{"compound": "VHgAsO₆", "space_group": "P312", "method": "r²SCAN", "distance to the convex hull [meV per atom]": 64, "E_coh [eV/atom]": 4.31, "mass density [g/cc]": 6.73, "ΔEf with SOC [eV/atom]": -1.524}
{"compound": "VRbCs₂OF₅", "space_group": "I4mm", "method": "r2SCAN+U", "net spin moment [μ_B/atom]": 0.10}
{"compound": "Cs4Mn2PdF12", "space_group": "I41/amd", "method": "r2SCAN+U", "remark": "without LO-TO splitting", "ω_max(Γ) [1/cm]": 627}
{"compound": "C₃₀H₂₄CoN₄O₁₄", "space_group": "P1̄", "method": "HSE", "theoretical lowest direct bandgap [eV]": 2.63}
{"compound": "ZnCu₂PtSc₄", "space_group": "R3̄m", "method": "r²SCAN", "single-crystal elastic constant C11 [GPa]": 174, "single-crystal elastic constant C12 [GPa]": 73.0, "single-crystal elastic constant C13 [GPa]": 62.0, "single-crystal elastic constant C33 [GPa]": 184, "single-crystal elastic constant C44 [GPa]": 42.3, "single-crystal elastic constant C14 [GPa]": -12.3}
{"compound": "ordered Mg₀.₅Cd₀.₅Se", "space_group": "P4̄m2", "system": "T/K = 300", "method": "r2SCAN+rVV10", "frequency at which the normalised accumulated lattice thermal conductivity for 100 nm crystallites reaches 50% [1/cm]": 48, "frequency at which the normalised accumulated lattice thermal conductivity for 100 nm crystallites reaches 90% [1/cm]": 107}
{"compound": "Ga₂Zn₄Sr₃", "space_group": "C2/m", "method": "r²SCAN", "E_form [eV/atom]": -0.36}
{"compound": "V₄CaO₉", "space_group": "P4/n", "method": "r2SCAN+U", "Curie-Weiss temperature θCW [K]": -6.5}
{"compound": "BP(001) contacted by ScRh", "method": "r²SCAN", "interface energy [J m-2]": 0.83}
{"compound": "Pt₃CaP", "space_group": "P4mm", "method": "r²SCAN", "remark": "metallic, and in good metals electrons carry most of the heat", "electronic thermal conductivity from the Wiedemann–Franz law at 300 K [W/m·K]": 27, "bulk modulus divided by modulus of rigidity": 2.63, "longitudinal sound velocity [km/s]": 4.35, "S-wave velocity VS [km/s]": 2.19, "average sound velocity [km/s]": 2.45, "θD [K]": 281, "κph,min [W/m·K]": 0.72}
{"compound": "TbRbSe₂", "space_group": "R3̄m", "method": "vdW-DF-cx", "volume [A^3/atom]": 30.0, "experiment": "volume = 30.37 Å³/atom (153 K, diffraction)"}
{"compound": "WSe₂", "space_group": "P3̄m1", "system": "pressure: 8 GPa", "method": "r²SCAN", "theoretical band gap [eV]": 0.00, "experiment": "WSe2 (2H, P63/mmc) at ambient pressure: band gap = 1.3 eV (time-resolved ARPES)"}
{"compound": "In₅AgLa", "space_group": "P4/mmm", "method": "PBEsol with the coupling to phonons", "electronic specific heat coefficient γ [mJ/(mol K²)]": 10.94}
{"compound": "Pd4S", "space_group": "P-421c", "system": "(001) surface, ending in half a plane of S over 2 Pd", "method": "r²SCAN", "Δz of surface S (positive away from the slab center) [Å]": -0.15}
{"compound": "B7N4P3", "space_group": "I-4m2", "system": "at 1.5 GPa", "method": "r²SCAN", "remark": "without LO-TO splitting", "ω_max(Γ) [1/cm]": 1081}
{"compound": "MnTl₂Cl₄", "space_group": "P2₁/m", "method": "r2SCAN+U+rVV10 shifted to the HSE06 gap", "nb(589 nm)": 1.96, "refractive index n for 589 nm light polarised nearly normal to the b–c plane": 1.99, "refractive index (589 nm, 4° from c)": 2.04}
{"compound": "Ir₃Ta₂MgSb₃", "space_group": "Cc", "system": "antimony-site germanium, Wyck. 4a, frac. coords. 0.25 0.25 0.26, most defect-favoring growth limit", "method": "r2SCAN with HSE06 band edges", "E_form (EF at midgap) [eV]": 0.12}
{"compound": "Sc₅Y₅Si₆", "space_group": "Amm2", "method": "r²SCAN", "maximum ρλ over the transport axes [×10⁻¹⁶ Ω m²]": 43.6, "degree of transport spin polarisation [%]": 25}
{"compound": "TiMn₂BaSi₂O₁₀", "space_group": "P2₁/m", "method": "r2SCAN+U", "net spin moment [μ_B/atom]": 0.50}
{"compound": "Cu₂AgSbTe₄", "space_group": "I4̄2m", "system": "under biaxial strain of +0.75% in the (110) plane", "method": "HSE", "volume [A^3/atom]": 30.1}
{"compound": "Al₃BN₂P₂", "space_group": "P3m1", "method": "SevenNet-l3i5 (machine-learned potential)", "arithmetic mean of the Voigt and Reuss shear moduli [GPa]": 47.83, "Young's modulus (Voigt–Reuss–Hill average) [GPa]": 127.8, "C11 [GPa]": 189.4, "C12 [GPa]": 90.91, "C13 [GPa]": 89.75, "C33 [GPa]": 254.8}
{"compound": "ZrSbSe₄", "space_group": "C2/m", "method": "r2SCAN+rVV10", "G [GPa]": 17.0, "Young's modulus E [GPa]": 43.4, "Poisson's ratio": 0.28, "mass density [g/cc]": 5.47, "inverse volume compressibility [GPa]": 26.4, "universal anisotropy index A^U": 4.7}
{"compound": "Al₃Ru₄Nb", "space_group": "Cmmm", "system": "under biaxial strain of +1.6% in the (100) plane", "method": "HSE", "volume [A^3/atom]": 14.1}
{"compound": "VCu₃Se₄", "space_group": "P4̄3m", "system": "copper-site magnesium", "method": "r2SCAN with HSE06 band edges", "no. of unpaired e⁻ (charge +1)": 0.00, "no. of unpaired e⁻ (charge 0)": 1}